Simulation summary

r2SCAN+rVV10 with HSE06 band edges predicts that Nb_{Mo} in ordered W0.5Mo0.5S2 in Cmm2, no. 35 (optimal growth conditions for forming the defect) has a formation energy with Fermi level at valence band top (charge 0) of 0.23 eV and a formation energy with Fermi level at valence band top (charge -1) of 0.34 eV.

RPBE gives the (0001) surface of Ag8MgNi8Pt19 in P-3m1, no. 164 (slab: large) an adsorption energy of O by RPBE of 2.39 eV, an adsorption energy of OOH by RPBE of 4.33 eV and an adsorption energy of O less that of OOH by RPBE of -1.94 eV.

r2SCAN+U predicts that Mn3Cm2Sb3O14 in C2/m, no. 12 has a site moments (Cm) of 6.40 μB.

DFT-r2SCAN gives Ge2SbSc6Se3 in C2/m, no. 12 a width of hyperbolic range of 0.00 eV and a mean interband ε2 from 800 to 2500 nm of 8.5.

In experiments on Bi2Sn2O7 (phase not stated), the optical gap is 2.75 eV (Tauc plot, hydrothermal powder, UV-vis diffuse reflectance). B3PW91 gives bismuth stannate in C2/m, no. 12 a calculated band gap of 3.21 eV.

DFT-r2SCAN predicts that N5Ti6 in C2/m, no. 12 has a bulk modulus of 247 GPa.

DFT-r2SCAN gives AgBa2Sn2 in C2/m, no. 12 a bulk modulus of 30 GPa.

DFT-r2SCAN predicts that MnNbPdSe4 in Cm, no. 8 has a log moment slope with log volume of 0.20 and a hydrostatic bulk modulus of 42.8 GPa.

DFT-r2SCAN gives ordered Cs0.5Rb1.5ZnH4 in P-3m1, no. 164 a quadrupole coupling size (Zn) of 0.146 MHz and a highest NQR line (Zn) of 0.044 MHz.

DFT-r2SCAN predicts that Ga4LaSc2 in Immm, no. 71 has a volume of 21.8 Å³ per atom.

r2SCAN+rVV10 shifted to the HSE06 gap predicts that Br9Cs3Er2 in R-3c, no. 167 (remark: 4f levels left out) has an onset of direct absorption at 1 per μm of 5.47 eV, a calculated onset above band gap of 0.21 eV, an onset of direct absorption at 10 per μm of 5.54 eV, a direct absorption at 589 nm of 0.00 per μm and an efficiency of an ideal solar cell 0.5 μm thick by direct absorption of 0.0 %.

DFT-r2SCAN gives RbKCdPb in Ama2 a mean Bader charge (Rb) of 0.69 e, a mean Bader charge (K) of 0.73 e, a mean Bader charge (Cd) of -0.28 e and a mean Bader charge (Pb) of -1.14 e.

Measurements on BaRuO3 (3C cubic perovskite, Pm-3m) find a saturation moment per atom of 0.16 μB. BEEF-vdW gives 9R-barium ruthenate (remark: in its own antiferromagnetic order) a magnetic moment of 0.00 μB per atom.

DFT-HSE06 predicts that the (10-10) surface of Pd6Sb3Y2 in P-62m, no. 189 (13.1 Å thick film) (remark: doubtful: it includes the strain energy of another functional's geometry) has a surface energy of 0.81 J/m².

DFT-r2SCAN predicts that La2Mg4NiPd in Amm2, no. 38 has an electrons per atom (filled shells, La 5d) of 2.7, a band centre from the Fermi level (filled shells, La 5d) of -1.75 eV, an electrons per atom (filled shells, La 4f) of 0.2, a band centre from the Fermi level (filled shells, La 4f) of -1.28 eV, an electrons per atom (filled shells, Ni 3d) of 9.0 and a band centre from the Fermi level (filled shells, Ni 3d) of -1.57 eV.

r2SCAN with spin–orbit coupling predicts that As3LaMg3 in P63/mmc, no. 194 (remark: The undoped crystal's own electrons and holes change the coefficient by 10 μV/K or more up to 10¹⁸ per cm³ at 900 K, and the second set's often at heavier doping and lower temperature too. Those values hang on the gap, and on giving electrons and holes the same relaxation time. r2SCAN usually makes a gap too narrow. HSE06 gives these bands a gap of 1.20 eV) has a undoped carriers of each sign (600 K) of 7.6e+15 per cm³ and a undoped carriers of each sign (900 K) of 4.1e+17 per cm³.